Computed values

DFT-PBEsol gives A15 V3Ga (spins ferromagnetic) a lattice parameter a of 4.724 angstrom, a D_calc of 7.010 g/cm³ and a mean nearest-neighbor separation of 2.432 angstrom. When V3Ga (A15, Pm-3n) is measured, a = 4.816 Å. When V3Ga (Pm-3n) is measured, the density is 6.64 g/cm³ (x-ray lattice parameters).
DFT-PBEsol gives manganese at the nickel position (site 4 of 4) in Ru4IrNi2 (P3m1, trigonal) (25% Mn) a lattice parameter a of 2.662 angstrom, a unit-cell parameter c of 29.02 angstrom, a mean dopant-site bond length (CN = 12) of 2.578 angstrom and a change in average atomic volume of -0.142 %.
LAK gives C14 HfMn2 (P63/mmc, hexagonal) a lattice parameter a of 5.303 angstrom and a unit-cell parameter c of 8.509 angstrom. In experiments on HfMn2 (P63/mmc), a = 4.995, c = 8.213 Å (MgZn2 type, X-ray powder diffraction).
DFT-r2SCAN predicts that gold at the nickel position (site 2 of 3) in CoNi3Cu2Al6 (P4mm, tetragonal) (8.33% Au) has a lattice parameter a of 2.896 angstrom, a unit-cell parameter c of 17.54 angstrom, a mean dopant-site bond length (CN = 8) of 2.601 angstrom and a change in average atomic volume of 1.574 %.
HSEsol predicts that Sc5Sn3 (P63/mcm, hexagonal) has a lattice parameter a of 8.338 angstrom and a unit-cell parameter c of 6.025 angstrom. When Sc5Sn3 (P63/mcm) is measured, a = 8.35, c = 6.055 Å (diffraction).
DFT-PBEsol gives Al3BAs4 (R3m, rhombohedral) a lattice parameter a of 3.860 angstrom, a unit-cell parameter c of 38.35 angstrom, a D_calc of 3.941 g/cm³ and a mean nearest-neighbor separation of 2.312 angstrom.
DFT-HSE06 gives MgMnBi2S4Br2 (C2/m, monoclinic) (remark: not the ground state) a lattice parameter a of 12.79 angstrom, a lattice parameter b of 3.926 angstrom, a unit-cell parameter c of 9.603 angstrom, a D_calc of 5.410 g/cm³, a mean nearest-neighbor separation of 2.588 angstrom and a lattice parameter β (conventional cell) of 91.80 deg.
RPBE gives KNbO3 (Pm-3m, cubic) a lattice parameter a of 4.058 angstrom. Experimentally, it has a = 4.02 Å (E2_1 (perovskite type)).
DFT-r2SCAN predicts that cotunnite HfO2 (Pnma) (-3% uniaxial strain along [010]) has a lattice parameter a of 5.583 angstrom, a lattice parameter b of 3.217 angstrom, a unit-cell parameter c of 6.518 angstrom, a D_calc of 11.94 g/cm³, a mean nearest-neighbor separation of 2.139 angstrom and a d_min(Hf–first shell) of 2.104 angstrom. Experimentally, unstrained HfO2 (tetragonal, P42/nmc) has a density of 10 g/cm³ (high-temperature form).
DFT-HSE06 gives 4H-Ge (-0.8% uniaxial strain along [11-20]) a lattice parameter a of 4.010 angstrom, a unit-cell parameter c of 13.17 angstrom, a D_calc of 5.286 g/cm³, a mean nearest-neighbor separation of 2.451 angstrom, a d_min(Ge–first shell) of 2.451 angstrom and a longest Ge bond length in the first coordination shell of 2.476 angstrom. In experiments on unstrained Ge (4-layer polytype, P63/mmc), a = 3.99, c = 13.107 Å (powder X-ray diffraction refinement). In experiments on unstrained Ge (Fd-3m), the density is 5.323 g/cm³ (at STP).
r2SCAN+D3(BJ) predicts that ordered W0.75Mo0.25S1.25Se0.75 (P3m1, trigonal) (-0.8% uniaxial strain along [11-20]) has a lattice parameter a of 3.213 angstrom, a unit-cell parameter c of 25.32 angstrom, a D_calc of 7.697 g/cm³, a mean nearest-neighbor separation of 2.432 angstrom, a d_min(Mo–first shell) of 2.406 angstrom and a longest Mo bond length in the first coordination shell of 2.414 angstrom.
DFT-r2SCAN gives ordered AlTe0.5S0.5 (P4/mmm, tetragonal) a lattice parameter a of 3.937 angstrom, a unit-cell parameter c of 5.535 angstrom, a D_calc of 4.134 g/cm³ and a mean nearest-neighbor separation of 2.768 angstrom.
DFT-r2SCAN gives ruthenium at the indium position in chalcopyrite CuInS2 (1 in 8) a lattice parameter a of 5.504 angstrom, a unit-cell parameter c of 10.96 angstrom, a mean dopant-site bond length (CN = 4) of 2.302 angstrom and a change in average atomic volume of -2.134 %.
HSE06+D3 predicts that CCl3F3Si (C2/m, monoclinic) (at 3 GPa) has a lattice parameter a of 11.21 angstrom, a lattice parameter b of 8.753 angstrom, a unit-cell parameter c of 5.782 angstrom, a D_calc of 2.385 g/cm³, a mean nearest-neighbor separation of 1.660 angstrom and a d_min(Cl–first shell) of 1.994 angstrom. Experimentally, CCl3F3Si (C2/m) has a = 11.644, b = 9.383, c = 6.227 Å (single crystal, single-crystal X-ray diffraction, on the paper's own axes).
DFT-r2SCAN gives Zr3O (R-3c, rhombohedral) (+3% biaxial strain in the (11-20) plane) a lattice parameter a of 5.739 angstrom, a unit-cell parameter c of 16.05 angstrom, a D_calc of 6.520 g/cm³, a mean nearest-neighbor separation of 2.277 angstrom, a d_min(Zr–first shell) of 2.250 angstrom and a longest Zr bond length in the first coordination shell of 2.357 angstrom. Experiment gives unstrained Zr3O (R-3c) a = 5.63, c = 15.592 Å (diffraction).
DFT-HSE06 predicts that Na3TeO3F3 (R3, rhombohedral) (at 12 GPa) has a lattice parameter a of 5.467 angstrom, a D_calc of 4.382 g/cm³, a mean nearest-neighbor separation of 1.971 angstrom and a (V − V_0)/V_0 of -16.05 %.
DFT-HSE06 gives ordered GaP0.25As0.5Sb0.25 (P-42m, tetragonal) a lattice parameter a of 5.746 angstrom and a unit-cell parameter c of 5.742 angstrom.
rev-vdW-DF2 gives HfTiVTe6 (P3m1) a lattice parameter a of 3.789 angstrom, a unit-cell parameter c of 19.56 angstrom, a D_calc of 7.122 g/cm³ and a mean nearest-neighbor separation of 2.787 angstrom.
DFT-r2SCAN predicts that AuCu4In (F-43m, cubic) has a lattice parameter a of 6.962 angstrom.
DFT-r2SCAN predicts that Nb2WMo (Fm-3m) has a lattice parameter a of 6.449 angstrom, a D_calc of 11.53 g/cm³, a mean nearest-neighbor separation of 2.792 angstrom and a shortest nearest-neighbor distance of 2.792 angstrom.
DFT-PBEsol predicts that CdAl4As4S (R3m, rhombohedral) (+0.5% biaxial strain in the (10-10) plane) has a lattice parameter a of 4.018 angstrom, a unit-cell parameter c of 49.72 angstrom, a D_calc of 3.940 g/cm³, a mean nearest-neighbor separation of 2.432 angstrom, a d_min(Cd–first shell) of 2.557 angstrom and a longest Cd bond length in the first coordination shell of 2.576 angstrom.
DFT-PBEsol predicts that Fe9PtPdNi (Amm2) has a lattice parameter a of 3.642 angstrom, a lattice parameter b of 5.124 angstrom and a unit-cell parameter c of 15.36 angstrom.
DFT-PBEsol predicts that rutile-type CoF2 has a lattice parameter a of 4.623 angstrom and a unit-cell parameter c of 3.189 angstrom. In the lab, it shows a = 4.71, c = 3.169 Å (tetragonal).
DFT-HSE06 predicts that ordered LiIn0.5Al0.5SeS (C2, monoclinic) has a lattice parameter a of 12.97 angstrom, a lattice parameter b of 5.556 angstrom, a unit-cell parameter c of 5.540 angstrom, a D_calc of 3.462 g/cm³, a mean nearest-neighbor separation of 2.367 angstrom and a lattice parameter β (conventional cell) of 114.8 deg.